DFT results

Formula; Space group; Case; Theory; Result; measured
C19H12CoN4O4; Cc, no. 9; -; r2SCAN+rVV10; heat of formation -0.18 eV atom⁻¹; -
SnRh2RuSc4; R-3m, no. 166; 119Sn Mössbauer spectrum; r2SCAN meta-GGA; "isomer shift (IS) at the Sn site relative to CaSnO3 or SnO2 1.89 mm/s; ΔEQ(Sn) -0.17 mm/s; Vzz(Sn) 2.02 ×10²¹ V/m²; ηQ(Sn) 0.00"; -
Mn2GaC; C2/m; -; r2SCAN meta-GGA; magnetization M 1.23 Bohr magnetons per atom; -
AuAg2Ca5; I4/mcm, no. 140; -; r2SCAN meta-GGA; "imaginary part of the dielectric constant due to interband transitions at 0.5 eV 73; imaginary part of the dielectric constant due to interband transitions at 0.75 eV 51; imaginary part of the dielectric constant due to interband transitions at 1 eV 37; imaginary part of the dielectric constant due to interband transitions at 1.25 eV 22; imaginary part of the dielectric constant due to interband transitions at 1.5 eV 14; imaginary part of the dielectric constant due to interband transitions at 2 eV 7.3"; -
Ta4FeSe8; P6_3/mmc, no. 194; -; HSE06 hybrid DFT; theoretical band-gap energy 0.00 eV; -
InPt5; P-62m, no. 189; +0.8% (0001) biaxial strain; HSE06 hybrid DFT; mean atomic volume 15.9 A^3/atom; -
Sn3Pd4Si; Pm, no. 6; -; r2SCAN meta-GGA; "unscreened plasma frequency 5.04 eV; root mean square (RMS) electron velocity on the Fermi surface 8.32 ×10⁵ m/s; electrical resistivity times electron MFP 16.7 ×10⁻¹⁶ Ω m²; smallest intraband plasma frequency 4.81 eV; maximum plasma frequency 5.41 eV; product of resistivity and electron mean free path along the most favourable axis 15.2 ×10⁻¹⁶ Ω m²"; -
GaTa4C2; Cmcm, no. 63; -; r2SCAN meta-GGA; "imaginary part of the dielectric constant due to interband transitions at 3 eV 14; imaginary part of the dielectric constant due to interband transitions at 5 eV 11"; -
CuBiO2; P2_1/m, no. 11; fluorine incorporated on the oxygen sublattice, crystallographic site 2e, x/a = 0.12, y/b = 0.25, z/c = 0.7; r2SCAN+rVV10 with HSE06 band edges; "E(1+/1-) - E_VBM 1.63 eV; E_CBM - E(1+/1-) 0.20 eV"; -
pyrochlore bismuth platinate; -; hydrogen interstitial defect; r2SCAN with HSE06 band edges; 300 K emission peak width (FWHM) for capture of a VBM hole by the 0 charge state 0.30 eV; -
UO2; Fm-3m; -; revPBE+D3; mean atomic volume 13.1 A^3/atom; volume = 13.63 Å³/atom (diffraction)
TaZr3Y3N8; R-3m, no. 166; -; r2SCAN meta-GGA; "Vzz(Ta) 1.91 ×10²¹ V/m²; ηQ(Ta) 0.00; Ta quadrupolar coupling constant CQ (absolute value) 146 MHz; highest NQR transition frequency for Ta 31.3 MHz"; -